Computed values

[r2SCAN] trigonal CdGaIO₆ in No. 163: I-site Vzz = 2.34 ×10²¹ V/m², iodine electric field gradient (EFG) asymmetry parameter = 0.00, magnitude of CQ(I) = 38.9 MHz, highest pure quadrupole resonance frequency of iodine = 11.7 MHz, O-site Vzz = 13.7 ×10²¹ V/m², oxygen electric field gradient (EFG) asymmetry parameter = 0.66
[SOGGA] MoRuSi in Pnma: density of states within about 0.4 eV of the Fermi energy = 0.829 states/eV per atom
[r2SCAN] cubic NiCo₂S₄ (nickel cobalt sulfide) in No. 227: C11 = 214 GPa, C12 = 94.6 GPa, C44 = 58.9 GPa
[HSE06] orthorhombic Cu₂ZnSiTe₂Se₂ in No. 42: computed min. direct gap = 1.03 eV, computed energy gap including spin-orbit interaction = 0.83 eV, computed min. direct gap (incl. SOC) = 0.95 eV
[r2SCAN] Ni3Ir in Cmmm: average Bader volume of Ni = 10.4 Å³, average Bader volume of Ir = 15.6 Å³
[PBEsol] trigonal CoPdAu₂In in No. 156 (remark: not the ground state): elastic stiffness constant C13 = 94.70 GPa, elastic stiffness constant C33 = 230.5 GPa, elastic stiffness constant C44 = 29.83 GPa, largest single-site spin moment (m_max) = 1.853 μB, ν (Hill average) = 0.433, vL (polycrystal) = 3.527 km s⁻¹
[r2SCAN] Fe4CoPd6Pt7 in Amm2: max. atomic moment = 3.56 μB, magnetization = 0.93 T, modulus of the electron spin polarization P(EF) = 42 %, energy of the lowest non-ferromagnetic order relative to the ferromagnetic state = 9 meV per magnetic atom
[HSE06] triclinic Mg₄TiN₄ in No. 2, C incorporated on the N sublattice, atomic position 2i: 0.49, 0.81, 0.89: (0/+1) level relative to the valence band maximum = 0.66 eV, (0/+1) level's depth below the conduction band minimum = 2.12 eV, (-1/0) level relative to the valence band maximum = 1.22 eV, (-1/0) level's depth below the conduction band minimum = 1.56 eV
[HSE06] Ca0.75Sr0.25MoO4 in I41/a, random alloy: computed energy gap including spin-orbit interaction = 4.97 eV, computed bowing constant of the band gap = 0.02 eV
[rVV10] monoclinic TaSn₃S₆Se₂ in No. 6, 2D slab, 1-layer slab: cleaving energy = 0.35 J m⁻²
[HSE06 with spin–orbit coupling] monoclinic AgGeSiP₃ in No. 8: smallest eigenvalue of the σ/τ tensor at zero doping and 300 K = 0.0014 ×10¹⁸ per Ω m s, smallest eigenvalue of the σ/τ tensor at zero doping and 600 K = 0.081 ×10¹⁸ per Ω m s, smallest eigenvalue of the σ/τ tensor at zero doping and 900 K = 0.44 ×10¹⁸ per Ω m s
[r2SCAN] hexagonal Pd₂Si (palladium silicide) in No. 189: incompressibility = 192 GPa
[r²SCAN with spin–orbit coupling] orthorhombic YZnInSe₃ in No. 63: thermopower S (undoped, T = 900 K) = -21 μV/K
[r²SCAN with HSE06's shift] amorphous TiO₂-Nb₂O₅-GeO₂ (molar ratio 83.3:11.1:5.6) (remark: a learned potential made the glass): computed Tauc gap = 4.084 eV, refractive index n at λ = 633 nm = 2.301
[r²SCAN and r²SCAN+rVV10] wurtzite CuI in P63mc (remark: signs depend on the cell's orientation): lattice contribution to the linear electro-optic coefficient r33 = -1.40 pm/V, lattice contribution to the linear electro-optic coefficient r13 = 0.83 pm/V, lattice contribution to the linear electro-optic coefficient r51 = 0.76 pm/V
[r2SCAN] tetragonal V₅Mo₄Ru in No. 123: V 3d partial density of states at the Fermi level per eV per V atom = 0.50, Mo 4d partial density of states at the Fermi level per eV per Mo atom = 0.43, Ru 4d partial density of states at the Fermi level per eV per Ru atom = 0.32
[r²SCAN+U] NaCuGaF6 in C2/c: 2p-projected electron count per F site in the occupied bands = 5.6, band center ε_2p − E_VBM of occupied F states = -2.96 eV
[r²SCAN+rVV10] Rb2SnSeS2 in C2/m: energy above hull (E_hull) = 0.0 meV per atom, cohesive energy = 3.43 eV/atom, volumetric mass density = 3.60 g/cm3, formation enthalpy with spin-orbit coupling = -1.101 eV/atom
[vdW-DF3-opt2] monoclinic LiSrBO₃ in No. 14: mean atomic volume = 11.7 A^3/atom; vs measured: volume = 11.64 Å³/atom (diffraction)
[r2SCAN] Y5ZrRu6 in Immm: 400–700 nm absorption cross section per volume of a sphere in water in the small-particle limit = 17 μm²/μm³, 700–1350 nm absorption cross section per volume of a sphere in water in the small-particle limit = 8.8 μm²/μm³
[r²SCAN shifted to the HSE06 gap] TlSrO2Cl in P21/m: refractive index n for 589 nm light polarised nearly normal to the b–c plane = 1.77, real part of the refractive index for E ∥ b at 589 nm = 1.79, refractive index at 589 nm at 6° to the c axis = 1.98
[PBEsol] tetragonal Zr₂C (dizirconium carbide) in No. 136: total magnetic moment per atom = 0.00 Bohr magnetons per atom
[r²SCAN+rVV10] amorphous Ta₂O₅-La₂O₃ (molar ratio 62:38) (remark: a learned potential made the glass): Cahill-Pohl minimum thermal conductivity at 300 K = 0.74 W m-1 K-1, Cahill–Pohl κ_min in the high-temperature limit = 0.80 W m-1 K-1, longitudinal sound velocity = 4.15 km s⁻¹, vT = 2.13 km s⁻¹
[r²SCAN+U] trigonal Rb₃PuNb₂O₈ in No. 164: maximum sphere-projected spin moment = 4.40 μB
[r²SCAN+rVV10] C13H8F2N4S in C2/c: mh* along c = 2.6 mₑ
[HSE06] RbThSe2F in P21/m: computed energy gap = 3.39 eV
[PBEsol] Sr2SeF2 in I4/mmm: lowest zone-center optical phonon frequency (negative if imaginary) = 90.97 1/cm, mean clamped-ion dielectric constant = 4.077, orientationally averaged refractive index in the long-wavelength limit = 2.019, extraordinary minus ordinary refractive index = -0.206
[r²SCAN+rVV10] monoclinic Ba₃Si₂P₄ in No. 15, T = 300 K: median mean free path (MFP) of heat-conducting phonons = 25 nm, κ-weighted median phonon speed = 2.1 km s⁻¹, median heat-carrier lifetime = 11 ps
[HSE06 with spin–orbit coupling] rocksalt magnesium sulfide, free carriers (electrons): S at carrier concentration 1e+18 cm⁻³ and T = 600 K = -543 μV/K, S at carrier concentration 1e+19 cm⁻³ and T = 600 K = -346 μV/K, S at carrier concentration 1e+20 cm⁻³ and T = 600 K = -163 μV/K, S at carrier concentration 1e+21 cm⁻³ and T = 600 K = -48 μV/K
[r2SCAN] hexagonal Na₂O₂ (sodium peroxide) in No. 189, (11-20) face, outermost layer Na, subsurface 2 Na and 6 O and, on the other side, outermost layer 2 Na, subsurface Na and 6 O: surface energy γ̄ (mean of top and bottom surfaces) = 0.63 J m⁻², filled surface-state level above Ev = 0.14 eV, mean surface stress (fxx + fyy)/2 (tension positive) = 0.3 N/m
[r²SCAN+rVV10 with HSE06 band edges] rhombohedral lanthanum aluminate (10-14) grown on trigonal silica(10-10): valence band discontinuity ΔEv (positive if higher in the film) = 1.77 eV, conduction band discontinuity ΔEc (positive if higher in the film) = -0.848 eV; vs measured: the interface of SiO2 with LaAlO3: valence band offset = 2.5 eV (LaAlO3's edge is the higher)
[r2SCAN] monoclinic MnFe₂Zn₆ in No. 12: Mn-site Vzz = -6.32 ×10²¹ V/m², manganese electric field gradient (EFG) asymmetry parameter = 0.33, magnitude of CQ(Mn) = 50.4 MHz, highest pure quadrupole resonance frequency of manganese = 14.8 MHz, Fe-site Vzz = 3.52 ×10²¹ V/m², iron electric field gradient (EFG) asymmetry parameter = 0.18